[PBEsol] NbNi3 in P21/m: energy of formation = -0.33 eV/atom; vs measured: NbNi3 (Pmmn): formation enthalpy -130 kJ/mol (by calorimetry)
[PET-OMAD-S (machine-learned potential)] ordered Mg0.5Zn0.5S0.75Se0.25 in R3m: energy of formation = -1.04 eV/atom
[r2SCAN+rVV10] AgGaSn2Bi4 in Cm: energy of formation = 0.02 eV/atom
[r2SCAN] Co2Sn in Pnma: energy of formation = 0.24 eV/atom
[r2SCANh] CBBF in R32: energy of formation = -3.07 eV/atom
[r2SCAN+U] Cs2CuNi3F12 in R-3m: energy of formation = -2.32 eV/atom
[r2SCAN] TaNiAl in F-43m: energy of formation = -0.38 eV/atom
[HSE06] Zr4InO2Se in P-6m2 (remark: doubtful: it includes the strain energy of another functional's geometry): energy of formation = -1.56 eV/atom
[LDA] Zr6CuP2 in P-62m: energy of formation = -0.82 eV/atom
[r2SCAN+rVV10] SmYS2Br2 in Pmm2: energy of formation = -2.29 eV/atom
[HSE06] W2Cr3Mo in Amm2 (remark: doubtful: the reference from which the result counts may be unsound): energy of formation = 0.59 eV/atom
[PET-MAD-S 1.6 (machine-learned potential)] Cs2KI3 in P-3m1: energy of formation = -1.88 eV/atom
[HSE06] AlVPd2 in P4/mmm: energy of formation = -0.59 eV/atom
[r2SCAN+rVV10] Ca4AsSe2Cl in I4/mmm: energy of formation = -2.16 eV/atom
[MACE-MPA-0 (machine-learned potential)] Hf4CN in I-4m2: energy of formation = -0.97 eV/atom
[r2SCAN+rVV10] K3GaBi2 in Ibam: energy of formation = -0.43 eV/atom
[r2SCAN+rVV10] La4BiSbS2 in P2/m: energy of formation = -1.89 eV/atom
[r2SCAN] BaNb0.25Sn0.75O3 in Pm-3m, configurationally random alloy: energy of formation = -2.62 eV/atom
[r2SCAN] Mn0.233Sc0.767Ni in Pm-3m, random alloy: energy of formation = -0.39 eV/atom
[vdW-DF-cx] MgAl2SnO6 in P-3m1 (remark: doubtful: it includes the strain energy of another functional's geometry): energy of formation = -2.57 eV/atom
[r2SCAN] Ca3YZn4 in P4/mmm: energy of formation = -0.27 eV/atom
[PET-MAD-S 1.6 (machine-learned potential)] CsHgScF6 in P312: energy of formation = -3.13 eV/atom
[r2SCAN+rVV10] NaGe2Br5 in C2: energy of formation = -0.84 eV/atom
[LDA] Hf4Te3Se in C2 (remark: doubtful: it includes the strain energy of another functional's geometry): energy of formation = -0.85 eV/atom